Within r2SCAN+rVV10, Lu2GeBr2 (R-3m) is found to have a density of 7.18 g/cm³, an energy above competing phases of -37 meV/atom and a cohesive energy of 4.82 eV/atom.
Within PBE, hcp Cd is found to have a volume of 22.9 Å³ per atom. In experiments on it, the volume is 21.59 Å³/atom (diffraction).
Tm3Mg (Fm-3m) was studied in PBE, where its volume equals 28.3 Å³ per atom.
Within RPBE, TbCo2Si2 (0 0 1) (I4/mmm) is found to have an adsorption energy of CH3 by RPBE of 0.19 eV, an adsorption energy of C by RPBE of 2.34 eV and an adsorption energy of C less that of CH3 by RPBE of 2.15 eV.
GaY3N4 (Pm) was studied in r2SCAN, where its hole mass (harmonic mean over directions) equals 0.662 m_e.
tetragonal TlInSe2 was studied in rev-vdW-DF2, where its density equals 7.02 g/cm³ and its energy above competing phases equals -41 meV/atom. In the lab, TlInSe2 (I4/mcm) shows a density of 7.18 g/cm³ (tetragonal, single crystal, 293 K).
Within r2SCAN, chalcopyrite-type LiPN2 (at p = 20 GPa) is found to have a hole mass (harmonic mean over directions) of 1.234 m_e.
Within PBEsol, Sc2HgH2 (I4/mmm) is found to have an energy of formation of -0.72 eV per atom.